First-principles data

HSE06+D3 predicts that chlorothiazide form I (C7H6ClN3O4S2) (biaxial ε_∥ = +0.5%, (001) plane) has a calculated band gap of 4.57 eV.
r2SCAN+U gives Nd2Mn2O7 (space group P21) (remark: 4f levels left out) a calculated min. direct gap of 0.63 eV.
Experimentally, SrWO4 (I41/a) has a linear thermal expansion coefficient of 8.61 10⁻⁶/K (in the basal plane, 303.15 to 773.15 K, dilatometry along a). DFT-r2SCAN predicts that scheelite SrWO4 (space group I41/a) has a mean linear thermal expansion coefficient at 300 K within the full quasi-harmonic approximation (r2SCAN) of 12.8 ×10⁻⁶ K⁻¹ and a degree of cancellation of the positive thermal expansivity contribution by negative-γ phonon modes at T = 300 K (r2SCAN meta-GGA) of 1 %.
DFT-HSE06 gives titanium-site indium in O0.6Sr0.2Ti0.2 glass (mean across sites) (remark: this method failed its lab check; a learned potential made the glass; only 3 of 6 sites gave a value) an effective Hubbard U in charge state -2 of -1.10 eV.